Simulation summary

compound & symmetry & theory & result & experiment \\
\hline
orthorhombic KPuIrO$_{6}$ (potassium plutonium iridium oxide) & No. 74 & r²SCAN+U & saturation magnetisation μ_0M_s 0.057 T; spin polarization P at the Fermi energy 52 % & - \\
rhombohedral Rb$_{2}$Cu$_{3}$MgF$_{12}$ (rubidium copper magnesium fluoride) & No. 166 & r2SCAN meta-GGA & saturation magnetisation μ_0M_s 0.070 T; spin polarization P at the Fermi energy 50 % & - \\
orthorhombic CoInPaS$_{3}$ (cobalt indium protactinium sulfide) & No. 63 & r2SCAN meta-GGA & saturation magnetisation μ_0M_s 0.084 T; spin polarization P at the Fermi energy -100 % & - \\
orthorhombic CeIrGe (cerium iridium germanide) & No. 62 & r2SCAN meta-GGA & saturation magnetisation μ_0M_s 0.17 T; spin polarization P at the Fermi energy 50 % & - \\
tetragonal Mn$_{4}$Pt$_{15}$Sn intermetallic & No. 123 & r2SCAN meta-GGA & saturation magnetisation μ_0M_s 0.72 T; spin polarization P at the Fermi energy 22 % & - \\
KGd(SO4)2·H2O & P21/c & r2SCAN meta-GGA & saturation magnetisation μ_0M_s 0.43 T & - \\
Rh5Pt3 & P4/mmm & r2SCAN meta-GGA & saturation magnetisation μ_0M_s 0.022 T; spin polarization P at the Fermi energy -6 % & - \\
monoclinic Ce$_{4}$CBr$_{4}$Cl & No. 12 & r²SCAN+U & saturation magnetisation μ_0M_s 0.025 T; spin polarization P at the Fermi energy -21 % & - \\
rhombohedral lacunar spinel GaMo$_{4}$Se$_{8}$ & - & r2SCAN meta-GGA & saturation magnetisation μ_0M_s 0.043 T & - \\
LiFe4CrO8 & C2/m & r²SCAN+U & saturation magnetisation μ_0M_s 0.24 T & Li0.5Fe2Cr0.5O4 (alloy, spinel): saturation moment per atom = 0.214 μB (0 K) \\
monoclinic Fe$_{4}$B$_{3}$ (iron boride) & No. 15 & r2SCAN meta-GGA & saturation magnetisation μ_0M_s 1.66 T; spin polarization P at the Fermi energy -25 % & - \\
monoclinic Tl$_{3}$Cr$_{2}$PuSe$_{6}$ (thallium chromium plutonium selenide) & No. 12 & r²SCAN+rVV10 & saturation magnetisation μ_0M_s 0.43 T; spin polarization P at the Fermi energy 100 % & - \\
rhombohedral Na$_{4}$Ce$_{3}$PaSe$_{8}$ (sodium cerium protactinium selenide) & No. 166 & r²SCAN+rVV10 & saturation magnetisation μ_0M_s 0.13 T; spin polarization P at the Fermi energy 99 % & - \\
CrPaRuO6 & P-31c & r²SCAN+U & saturation magnetisation μ_0M_s 0.11 T & - \\
rhombohedral Cs$_{4}$Ce$_{3}$AgS$_{8}$ (cesium cerium silver sulfide) & No. 166 & r²SCAN+rVV10 & saturation magnetisation μ_0M_s 0.025 T; spin polarization P at the Fermi energy 100 % & - \\
rhombohedral Y$_{2}$Fe$_{2}$Co$_{15}$ intermetallic & No. 166 & r2SCAN meta-GGA & saturation magnetisation μ_0M_s 1.47 T; spin polarization P at the Fermi energy -54 % & - \\
hexagonal Zr$_{6}$RuIn$_{2}$ intermetallic & No. 189 & r2SCAN meta-GGA & saturation magnetisation μ_0M_s 0.034 T; spin polarization P at the Fermi energy 9 % & - \\
orthorhombic Cr$_{3}$Ir$_{5}$ intermetallic & No. 38 & r2SCAN meta-GGA & saturation magnetisation μ_0M_s 0.12 T; spin polarization P at the Fermi energy 2 % & - \\
Na2NiSi4O10 & P-1 & r²SCAN+U & saturation magnetisation μ_0M_s 0.11 T & - \\
monoclinic TlPaVO$_{5}$ (thallium protactinium vanadium oxide) & No. 15 & r2SCAN meta-GGA & saturation magnetisation μ_0M_s 0.085 T & - \\
tetragonal Rb$_{5}$ZnO$_{2}$Te & No. 123 & r²SCAN+rVV10 & saturation magnetisation μ_0M_s 0.033 T; spin polarization P at the Fermi energy 10 % & - \\
LiMgPdSn-type CrFeCoAl & - & r2SCAN meta-GGA & saturation magnetisation μ_0M_s 0.49 T; spin polarization P at the Fermi energy 82 % & CrFeCoAl (alloy, Pm-3m): saturation moment per atom = 0.5 μB (SQUID magnetometry at 8 K) \\
tetragonal Hf$_{2}$FeCo intermetallic & No. 123 & r2SCAN meta-GGA & saturation magnetisation μ_0M_s 0.22 T; spin polarization P at the Fermi energy 53 % & - \\
hexagonal Cs$_{5}$PtAs$_{2}$ (cesium platinum arsenide) & No. 194 & r²SCAN+rVV10 & saturation magnetisation μ_0M_s 0.036 T; spin polarization P at the Fermi energy -96 % & - \\
hexagonal NiO (nickel oxide) & No. 194 & r²SCAN+U & saturation magnetisation μ_0M_s 0.00 T; energy gain of the FM state over the most stable alternative spin configuration -102 meV per magnetic atom & - \\
rhombohedral Ba$_{2}$SrPd$_{9}$ intermetallic & No. 166 & r2SCAN meta-GGA & saturation magnetisation μ_0M_s 0.033 T; spin polarization P at the Fermi energy -18 % & - \\
tetragonal BaSrCa$_{2}$Rh intermetallic & No. 123 & r2SCAN meta-GGA & saturation magnetisation μ_0M_s 0.062 T; spin polarization P at the Fermi energy -16 % & - \\
rhombohedral RbMn$_{3}$(CO$_{3}$)$_{4}$ & No. 155 & r²SCAN+U & saturation magnetisation μ_0M_s 0.71 T; spin polarization P at the Fermi energy 100 % & - \\
Pu2Ti2O5Te2 & I4/mmm & r²SCAN+rVV10 & saturation magnetisation μ_0M_s 0.59 T; spin polarization P at the Fermi energy 91 % & - \\
cubic VCrMnRu intermetallic & No. 216 & r2SCAN meta-GGA & saturation magnetisation μ_0M_s 0.44 T; spin polarization P at the Fermi energy 44 % & - \\
CdCr2PaO8 & I-4m2 & r²SCAN+U & saturation magnetisation μ_0M_s 0.22 T & - \\
cubic Rh$_{2}$CrGe (rhodium chromium germanide) & No. 225 & r2SCAN meta-GGA & saturation magnetisation μ_0M_s 0.86 T; spin polarization P at the Fermi energy 91 % & - \\